In experiments on Mn2AlB2 (Cmmm), the shear modulus is 102 GPa (with 9 to 12 vol% of impurity phases, at 300 K, by resonant ultrasound spectroscopy, on a polycrystal), the Young's modulus is 243 GPa (with 9 to 12 vol% of impurity phases, at 300 K, by resonant ultrasound spectroscopy, on a polycrystal) and the Poisson's ratio is 0.19 (polycrystal, 97.2% dense, 300 K). r2SCAN meta-GGA predicts that the manganese aluminum boride Mn2AlB2 (P4/mbm) has a shear modulus of 195 GPa, a Young's modulus of 461 GPa, a Poisson ratio of 0.18, a density of 6.00 g/cm³, a hydrostatic bulk modulus of 242 GPa and a universal anisotropy index of 0.01. r2SCAN meta-GGA gives the strontium platinum aluminum germanide SrPtAl2Ge (I4mm) a shear modulus of 49.9 GPa, a Young's modulus of 126 GPa, a Poisson ratio of 0.26, a density of 6.75 g/cm³, a hydrostatic bulk modulus of 87.0 GPa and a universal anisotropy index of 0.12. r2SCAN meta-GGA gives LaGa2Al intermetallic (Amm2) a shear modulus of 44.7 GPa, a Young's modulus of 110 GPa, a Poisson ratio of 0.23, a density of 5.81 g/cm³, a hydrostatic bulk modulus of 67.9 GPa and a universal anisotropy index of 0.54. r2SCAN meta-GGA gives NaCaTiTaO6 (Pc) a shear modulus of 95 GPa and a Young's modulus of 237 GPa. In experiments on Nb3Ga (Pm-3n), the bulk modulus is 198 GPa (powder). r2SCAN meta-GGA gives A15 Nb3Ga (Pm-3n) a shear modulus of 38.9 GPa, a Young's modulus of 109 GPa, a Poisson ratio of 0.39, a density of 8.40 g/cm³, a hydrostatic bulk modulus of 171 GPa and a universal anisotropy index of 1.7. r2SCAN meta-GGA gives Ca3NF3 (Pm-3m) a shear modulus of 57.3 GPa, a Young's modulus of 139 GPa, a Poisson ratio of 0.22, a density of 2.91 g/cm³, a hydrostatic bulk modulus of 81.8 GPa and a universal anisotropy index of 0.22. Experimentally, EuAgAs (P63/mmc) has a density of 7.76 g/cm³ (Ni2In type, single crystal, X-ray density, X-ray diffraction). r2SCAN meta-GGA predicts that the europium silver arsenide EuAgAs (P63/mmc) has a shear modulus of 34.7 GPa, a Young's modulus of 86.8 GPa, a Poisson ratio of 0.25, a density of 7.83 g/cm³, a hydrostatic bulk modulus of 53.9 GPa and a universal anisotropy index of 0.40. r2SCAN+U predicts that Co2As2O7 (P21/c) has a shear modulus of 43 GPa and a Young's modulus of 114 GPa. Experimentally, Fe5Si3 (P63/mcm) has a Young's modulus of 225 GPa (polycrystal, 273 K, flexural resonance), a density of 6.474 g/cm³ (X-ray) and a bulk modulus of 172 GPa (Synchrotron XRD to 96 GPa). r2SCAN meta-GGA gives Fe5Si3 (P63/mcm) a shear modulus of 79.9 GPa, a Young's modulus of 209 GPa, a Poisson ratio of 0.31, a density of 6.61 g/cm³, a hydrostatic bulk modulus of 180 GPa and a universal anisotropy index of 0.94. r2SCAN meta-GGA gives Ni2W(CN)8 (I4/mcm) a shear modulus of 18.1 GPa, a Young's modulus of 46.6 GPa, a Poisson ratio of 0.29, a density of 2.27 g/cm³, a hydrostatic bulk modulus of 34.3 GPa and a universal anisotropy index of 19. r2SCAN meta-GGA predicts that HoNiAl intermetallic (P-62m) has a shear modulus of 39 GPa and a Young's modulus of 103 GPa. r2SCAN+rVV10 gives the platinum rhodium sulfide Pt2RhS6 (C2/m) a shear modulus of 18.1 GPa, a Young's modulus of 49.3 GPa, a Poisson ratio of 0.36, a density of 6.68 g/cm³, a hydrostatic bulk modulus of 50.0 GPa and a universal anisotropy index of 18. r2SCAN meta-GGA predicts that Sc2NbZn intermetallic (P4/mmm) has a shear modulus of 46.0 GPa, a Young's modulus of 118 GPa, a Poisson ratio of 0.28, a density of 5.28 g/cm³, a hydrostatic bulk modulus of 90.9 GPa and a universal anisotropy index of 0.93. r2SCAN meta-GGA gives the sodium gadolinium titanium oxide NaGdTiO4 (Pbcm) a shear modulus of 53.2 GPa, a Young's modulus of 139 GPa, a Poisson ratio of 0.30, a density of 5.49 g/cm³, a hydrostatic bulk modulus of 118 GPa and a universal anisotropy index of 0.74. DFT (PBEsol) predicts that Re3Co (Pm-3n) has a shear modulus of 132 GPa and a Young's modulus of 354 GPa. r2SCAN meta-GGA predicts that IrCuAu intermetallic (P4/nmm) has a shear modulus of 61.7 GPa, a Young's modulus of 168 GPa, a Poisson ratio of 0.36, a density of 17.3 g/cm³, a hydrostatic bulk modulus of 194 GPa and a universal anisotropy index of 0.87.